First-principles data

When Sr2Mg (P4/mmm) is calculated with DFT (r2SCAN), the real part of the relative permittivity at 633 nm is -5.8 and the imaginary part of the dielectric function at 633 nm is 4.3.
When xenon (P63/mmc) ((0001)-plane biaxial strain: -1.2%) is calculated with r2SCAN+D3(BJ), the calculated band gap Eg is 6.93 eV. Experiment gives unstrained Xe (solid, Fm-3m) a band gap of 9.27 eV.
When ω-elemental iron is calculated with revTPSS, the volume per atom is 11.6 Å³/atom. In experiments on Fe (Im-3m), the volume is 11.76 Å³/atom (298 K, diffraction).
We ran hybrid DFT (HSE06) on F_{O}–C_{O} in monoclinic zirconium(IV) oxide (P21/c) and found that its binding energy of the complex (> 0 is attractive) for C_{O}^-2 + F_{O}^+1 → (C_{O}-F_{O})^-1 is 0.62 eV.
We ran r2SCAN+SOC on AgPdRhO4 (Imma) (remark: The undoped crystal's own electrons and holes change the coefficient by 10 μV/K or more up to 10¹⁸ per cm³ at 300 K, up to 10²⁰ at 600 K and up to 10²¹ at 900 K, and the second set's often at heavier doping and lower temperature too. Those values, of which some even have their sign reversed, hang on the gap, and on giving electrons and holes the same relaxation time. r2SCAN usually makes a gap too narrow. HSE06 gives these bands a gap of 1.21 eV) and found that its undoped electrical conductivity over relaxation time along the a axis at 300 K is 0.018 ×10¹⁸ per Ω m s, its undoped electrical conductivity over relaxation time along the a axis at 600 K is 0.70 ×10¹⁸ per Ω m s, its undoped electrical conductivity over relaxation time along the a axis at 900 K is 3.1 ×10¹⁸ per Ω m s, its undoped electrical conductivity over relaxation time along the b axis at 300 K is 0.015 ×10¹⁸ per Ω m s, its undoped electrical conductivity over relaxation time along the b axis at 600 K is 0.70 ×10¹⁸ per Ω m s and its undoped electrical conductivity over relaxation time along the b axis at 900 K is 3.2 ×10¹⁸ per Ω m s.
When CdHgZn2S4 (R3m) is calculated with r2SCAN+rVV10, the hole effective mass mh* harmonically averaged over directions is 0.390 m_0.
When the point defect Sm_{Ga} in GaAl2Sb3 (Cc) is calculated with r2SCAN+rVV10 with HSE06 band edges (remark: 4f levels left out), the trap level Et − Ev (−1/0) is 1.54 eV and the trap depth Ec − Et (−1/0) is 0.05 eV.
We ran DFT (r2SCAN) on ZrS2 (Fd-3m) and found that its modulus of rigidity (G) is 29.8 GPa, its Young modulus is 73.0 GPa, its Poisson's ratio (μ) is 0.22, its theoretical density is 3.60 g/cc, its modulus of hydrostatic compression is 43.8 GPa and its elastic anisotropy index Aᵁ is 0.42. Measurements on ZrS2 (P-3m1) find a density of 3.82 g/cm³ (pycnometry) and a bulk modulus of 32.7 GPa (powder, synchrotron XRD without pressure medium).
We ran DFT (r2SCAN) on LaY3S6 (P21/m) and found that its RMS atomic displacement (S, a axis, 298 K) is 0.089 Å, its b-axis RMS displacement of S at 298 K is 0.091 Å and its rms thermal displacement of S atoms parallel to c at 298 K is 0.087 Å.
We ran DFT (r2SCAN) on TiV8 (I4/mmm) and found that its density of states at the Fermi level is 1.11 per eV per atom.
We ran DFT (LDA) on Cd3ZnSe2Te2 (R3m) (remark: doubtful: the gap is so narrow that the bands may be inverted) and found that its hole effective mass mh* harmonically averaged over directions is 0.131 m_0.
When Ca2Al2SiGeO8F2 (C2) is calculated with HSE06+BSE, the exciton binding energy (lowest direct state) is 0.900 eV and the refractive index at 589 nm including excitonic effects is 1.750.